[HSE06 hybrid DFT] RbCaH3 [Pm-3m]: calculated minimum direct band gap = 4.460 eV
[GW (G0W0@r2SCAN)] monoclinic AlGaNb2O8 [Cm], uniaxial strain ε = +0.5% along [001]: calculated minimum direct band gap = 5.830 eV
[DD-RSH-CAM] monoclinic GaAlB2N4 [Pm]: calculated minimum direct band gap = 6.131 eV
[HSE06+D3] rhombohedral Cu2TeCl6 [R-3]: calculated minimum direct band gap = 2.969 eV
[HISS] rhombohedral MgAgCl3 [R-3], (11-20) slab, film thickness 6.5 Å: calculated minimum direct band gap = 5.341 eV
[DFT (PBEsol)] monoclinic Mg2Ge4S3Se3 [Cm]: calculated minimum direct band gap = 0.492 eV
[HSE06+D3(BJ)] monoclinic C6H4BCl3N2Te [C2/m]: calculated minimum direct band gap = 2.014 eV
[DSH] trigonal K6OSe2 [P-3m1], +3% [1-100]/[0001] shear strain: calculated minimum direct band gap = 3.838 eV, median optical transition energy E_med = 8.030 eV
[QSGW] corundum-type In2O3 [R-3c]: calculated minimum direct band gap = 3.638 eV; vs measured: In2O3 (cubic bixbyite, Ia-3): band gap 2.7 eV (single crystal, photoemission)
[HSE06+D3] orthorhombic CBrN [Pmmn], cell parameters taken from CIN: calculated minimum direct band gap = 6.581 eV
[HISS] tetragonal AgCu2PS4 [I-42m]: calculated minimum direct band gap = 3.141 eV
[DD-RSH-CAM] rhombohedral Li4NBr [R-3m]: calculated minimum direct band gap = 3.709 eV